K4MnRu4(CO3)8·8H2O in P-1
functional: r2SCAN+U+rVV10
K 3p orbital occupancy per atom: 6.0
centroid of the occupied K 3p PDOS (E_VBM = 0): -12.60 eV
Mn 3d orbital occupancy per atom: 5.2
centroid of the occupied Mn 3d PDOS (E_VBM = 0): -2.54 eV
Ru 4d orbital occupancy per atom: 6.4
centroid of the occupied Ru 4d PDOS (E_VBM = 0): -2.67 eV

Sn2Nb in P6222, Mössbauer signal from 119Sn nuclei
functional: DFT (r2SCAN)
Sn isomer shift relative to CaSnO3 or SnO2: 1.87 mm/s
nuclear quadrupole splitting of Sn: 0.99 mm/s
principal EFG component Vzz at the Sn site: -11.1 ×10²¹ V/m²
EFG asymmetry (Sn): 0.69

Ag2Ti2P2S11 in Pnma
functional: hybrid DFT (HSE06)
calculated E_gap: 1.59 eV

PrFe4Sb12 in Im-3
functional: DFT (r2SCAN)
bulk modulus B: 76 GPa

KBePO4 (potassium beryllium phosphate) in Pna21, at T = 300 K
functional: DFT (r2SCAN)
median speed of heat-carrying phonons along the highest-κ direction: 1.8 km/s

Fm-3m Cu(110) on Pnma InSbS3(001)
functional: r2SCAN+rVV10
closest atomic contact across the interface: 2.20 Å
dipole potential step across the interface: -0.359 eV

Ru (11-20)/1L-GaS junction
functional: r2SCAN+rVV10
unrelaxed work of adhesion: 1.650 J/m2
equilibrium interlayer distance deq: 2.201 Å
contact work function: 4.453 eV
change in E_vac after adding the 2D layer: -0.018 eV

zinc-blende SiGe in F-43m, As on Si's site next to a vacancy of Si, an ordered alloy
functional: hybrid DFT (HSE06)
remark: As_Si–v_Si(+1) can rearrange into a lower defect; another spin is within 0.1 eV
total magnetic moment in charge state +1: 2 μB

Ca2ScTaO6 in I4/m
functional: DFT-PBEsol
remark: doubtful
electron effective mass: 0.90 m_e

BiLaK2Te4 in P2/m
functional: hybrid DFT (HSE06)
calculated E_gap: 2.11 eV

tetradymite (Bi2Te2S), shear strain of +3.38% between the [1-100] and [0001] directions
functional: hybrid DFT (HSE06)
calculated direct band gap: 0.731 eV
observed: unstrained Bi2Te2S (R-3m): band gap = 0.22 eV (polycrystal, from the Seebeck coefficient against temperature)

K4P2S6·4H2O in P21/c
functional: DFT (r2SCAN)
rms atomic displacement of potassium per Cartesian direction at 0 K: 0.069 Å
rms atomic displacement of hydrogen per Cartesian direction at 0 K: 0.150 Å
rms atomic displacement of phosphorus per Cartesian direction at 0 K: 0.051 Å
rms atomic displacement of oxygen per Cartesian direction at 0 K: 0.083 Å
rms atomic displacement of sulfur per Cartesian direction at 0 K: 0.063 Å

Be2TeS in I-42d, N on Te's site, in the growth that favours it most
functional: r2SCAN with HSE06 band edges
formation energy at the VBM for charge state 0: 3.15 eV
formation energy at the VBM for charge state -1: 3.28 eV

Cu6S2Se in I4/mmm
functional: PET-OMat-S (machine-learned potential)
lowest ω_opt(Γ) (< 0 if imaginary): -34.52 cm^-1

Pt7Co in Fm-3m
functional: TM
near-Fermi-level density of states (DOS, window half-width ≈ 0.2 eV): 1.242 states/eV per atom
spin polarization P close to the Fermi level: -8.08 %
largest single-site spin moment (m_max): 2.231 μB

C13H9N5O2 in P-1
functional: r2SCAN+rVV10
C24: 2.4 GPa
C25: -0.2 GPa
C26: -0.2 GPa
C34: -7.8 GPa
C35: -8.3 GPa
C36: 1.5 GPa

InAuIrMg in P4mm
functional: DFT (r2SCAN)
C11: 184 GPa
C12: 101 GPa
C13: 107 GPa
C33: 135 GPa
C44: 34.2 GPa
C66: 70.6 GPa

SrPdZn2Ga in Imm2
functional: DFT (r2SCAN)
avg. Bader charge (Sr): 1.40 e
avg. Bader charge (Pd): -0.82 e
avg. Bader charge (Zn): -0.18 e
avg. Bader charge (Ga): -0.22 e

Mg6AgGa2 in C2/m
functional: DFT (r2SCAN)
elastic shear modulus: 13.1 GPa
elastic modulus: 36.2 GPa
ν: 0.38
theoretical density: 3.71 g/cm³
bulk modulus B: 50.5 GPa
A^U: 7.2

Al3Cu13 in Amm2
functional: DFT (r2SCAN)
heat of formation: -0.12 eV per atom

CaGa2O4 in Fd-3m, (100) surface
functional: DFT (r2SCAN)
remark: may be polar
specific surface energy: 1.35 J/m2

bcc W (110)/LaSn3 (110) stack
functional: r2SCAN+rVV10
separation work: 2.77 J/m2
closest atomic contact across the interface: 2.69 Å
contact potential: 0.60 eV

VInCdCl6 in C2
functional: r2SCAN+U+rVV10
net magnetization: 0.22 μB per atom

Zn2TlCs2F7 in I4/mmm
functional: DFT (r2SCAN)
principal EFG component Vzz at the Zn site: -3.09 ×10²¹ V/m²
EFG asymmetry (Zn): 0.00
magnitude of e²qQ/h at the Zn site: 9.11 MHz
Zn NQR frequency ν_NQR (highest line): 2.73 MHz